Simulation summary

Ta4Ir5Al (space group Pmmm) by r2SCAN meta-GGA => ΔHf -0.68 eV atom⁻¹
Ti3NbMn4 (space group C2/m) by r2SCAN+rVV10 => ΔHf -0.10 eV atom⁻¹
Sn3Cd2SeTe4 (space group R3m, #160) by HSE06 hybrid DFT (remark: doubtful: it includes the strain energy of another functional's geometry) => ΔHf -0.34 eV atom⁻¹
CaMgAsI (space group R-3m, #166) by r2SCAN+rVV10 => ΔHf -1.40 eV atom⁻¹
Sr2Te7O16 (space group C2, #5) by HSE06 hybrid DFT => ΔHf -1.33 eV atom⁻¹
Sc3GaO (space group Pm-3m) by r2SCAN meta-GGA => ΔHf -1.64 eV atom⁻¹
ErAu (space group Pm-3m) by AM05 => ΔHf -0.87 eV atom⁻¹
Sn3STe3Se2 (space group P1) by optB86b-vdW (remark: doubtful: it includes the strain energy of another functional's geometry) => ΔHf -0.23 eV atom⁻¹
hexagonal SrNiO3 (space group P63/mmc) by r2SCAN+U+rVV10 => ΔHf -1.86 eV atom⁻¹
Th4BTe2Se (space group P2/m, #10) by r2SCAN+rVV10 => ΔHf -1.21 eV atom⁻¹
actinium bismuth tin oxide AcBiSnO6 (space group P-31c, #163) by r2SCAN meta-GGA => ΔHf -2.07 eV atom⁻¹
thallium tungsten bromide Tl2WBr6 (space group I4/m, #87) by DFT (PBEsol) => ΔHf -0.72 eV atom⁻¹
Al3BC (space group P3m1, #156) by r2SCAN meta-GGA => ΔHf 0.07 eV atom⁻¹
KCuFe2Cl8 (space group P-3) by r2SCAN+U+rVV10 => ΔHf -1.18 eV atom⁻¹
ordered Ba0.25Ca0.75Br2 (space group R-3m, #166) by r2SCAN+rVV10 => ΔHf -2.31 eV atom⁻¹
strontium copper arsenide SrCu6As4 (space group I4/mmm, #139) by optB86b-vdW => ΔHf -0.22 eV atom⁻¹
spinel zinc chromite by r2SCAN+D3 => ΔHf -2.29 eV atom⁻¹ [measured: formation enthalpy -1550 kJ/mol (298 K, thermochemical tables)]
CsCdP (space group P4/nmm) by r2SCAN+rVV10 => ΔHf -0.49 eV atom⁻¹
Rh-Zn compound Rh3Zn (space group Pm-3m, #221) by HSE06 hybrid DFT => ΔHf -0.19 eV atom⁻¹
thallium aluminum sulfide TlAlS2 (space group I4/mcm, #140) by r2SCAN meta-GGA => ΔHf -1.00 eV atom⁻¹
ordered K0.75Na0.25Ge0.5Si0.5 (space group Pnma, #62) by r2SCAN meta-GGA => ΔHf -0.18 eV atom⁻¹
Ti-Rh-Pt compound Ti6Rh5Pt (space group Immm, #71) by r2SCAN meta-GGA => ΔHf -0.82 eV atom⁻¹
Li-Pd-Pt compound LiPd6Pt (space group Fm-3m, #225) by r2SCAN meta-GGA => ΔHf -0.20 eV atom⁻¹
Ag3PS4 (silver orthothiophosphate) (space group Pmn2_1, #31) by r2SCAN meta-GGA => ΔHf -0.27 eV atom⁻¹
lanthanum silver antimonide LaAg3Sb2 (space group Pmma, #51) by r2SCAN+rVV10 => ΔHf -0.54 eV atom⁻¹
beryllium cadmium telluride Be4CdTe5 (space group I-4m2, #119) by DFT (PBEsol) => ΔHf -0.32 eV atom⁻¹
NaBa3Nd3Si6O20 (space group Ama2) by r2SCAN meta-GGA => ΔHf -3.30 eV atom⁻¹
praseodymium promethium vanadium oxide PrPmV2O8 (space group I-4m2, #119) by r2SCAN meta-GGA => ΔHf -3.25 eV atom⁻¹
sodium lithium tantalum sulfide Na2LiTaS4 (space group P-42m, #111) by r2SCAN+rVV10 => ΔHf -1.25 eV atom⁻¹
lutetium zirconium nitride Lu8Zr7N6 (space group P-31m, #162) by r2SCAN meta-GGA => ΔHf -1.12 eV atom⁻¹
ZrTiWS7 (space group P1) by r2SCAN+rVV10 => ΔHf -1.25 eV atom⁻¹
CaNi2GeAs (space group I4mm) by r2SCAN meta-GGA => ΔHf -0.66 eV atom⁻¹